First-principles data

* Cu2HgSiTeS3 (Cm), (110) surface: r²SCAN+rVV10 (remark: from the mean of two faces 0.5 eV apart; a learned potential puts a cut that couldn't be used 0.06 J/m² lower) depth of the conduction band minimum below the vacuum level in semilocal DFT 4.30 eV, surface ionisation energy I at the semilocal level 4.84 eV
* LuBiO3 (Pnma), holes: r²SCAN with spin–orbit coupling Seebeck coefficient (1e+18 cm⁻³ doping, 600 K) 680 uV/K, Seebeck coefficient (1e+19 cm⁻³ doping, 600 K) 483 uV/K, Seebeck coefficient (1e+20 cm⁻³ doping, 600 K) 290 uV/K, Seebeck coefficient (1e+21 cm⁻³ doping, 600 K) 132 uV/K
* monoclinic Ba4LaIr3O12 (C2/m, monoclinic): DFT-r2SCAN iridium 5d occupation number per atom 6.5, Ir 5d-band center vs. VBM (occupied states) -4.10 eV, oxygen 2p occupation number per atom 4.9, O 2p-band center vs. VBM (occupied states) -3.66 eV
* rhombohedral SrIn2SnO6 (R-3, rhombohedral), -0.5% biaxial strain in the (0001) plane: LAK calculated minimum direct band gap 3.086 eV
* orthorhombic Cs2MgSe2 (Ibam, orthorhombic): r²SCAN+rVV10 band gap pressure coefficient 170 meV/GPa, calculated volumetric deformation potential of the energy gap -3.71 eV, calculated aV (lowest direct gap) -4.47 eV, K 21.9 GPa
* Nb0.75Ti0.25NiP (Pnma, orthorhombic), random substitutional alloy: DFT-r2SCAN enthalpy of formation -0.97 eV per atom
* hexagonal Ti6FeS2 (P-62m, hexagonal): DFT-r2SCAN optical reflectivity R at 450 nm 51 %, optical reflectivity R at 550 nm 57 %, optical reflectivity R at 633 nm 60 %, optical reflectivity R at 650 nm 60 %
* monoclinic SrHfGeO5 (C2/c, monoclinic), positive charge carriers (holes): HSE06 with spin–orbit coupling Seebeck coefficient (1e+18 cm⁻³ doping, 300 K) 680 uV/K, Seebeck coefficient (1e+19 cm⁻³ doping, 300 K) 482 uV/K, Seebeck coefficient (1e+20 cm⁻³ doping, 300 K) 286 uV/K, Seebeck coefficient (1e+21 cm⁻³ doping, 300 K) 95 uV/K
* tetragonal ZrGeO4 (I41/amd, tetragonal), +0.5% biaxial strain in the (001) plane: optB88-vdW atomic volume 12.3 Å³/atom [observed: unstrained ZrGeO4 (I41/a): volume 10.41 Å³/atom (diffraction)]
* Lu2Si2O7 (C2/m), +1.5% biaxial strain in the (100) plane: DD-RSH-CAM+SOC calculated VBM–CBM gap 8.67 eV [observed: unstrained Lu2Si2O7 (C2/m): optical gap 7.15 eV (10 K, exciton peak in synchrotron VUV luminescence excitation)]
* orthorhombic U2Nb3Ge4 (Pnma, orthorhombic): DFT-r2SCAN U 6d projected DOS at the Fermi level (states/eV per U atom) 0.24, U 5f projected DOS at the Fermi level (states/eV per U atom) 1.61, Nb 4d projected DOS at the Fermi level (states/eV per Nb atom) 0.47, Ge 4s projected DOS at the Fermi level (states/eV per Ge atom) 0.006, Ge 4p projected DOS at the Fermi level (states/eV per Ge atom) 0.079
* cubic GaMo4S8 (F-43m, cubic): DFT-HSE06 calculated Eg^dir 1.10 eV